## Cu (copper)
r2SCAN meta-GGA results
cell volume per atom: 11 A^3/atom
experimental value: volume = 11.81 Å³/atom (diffraction)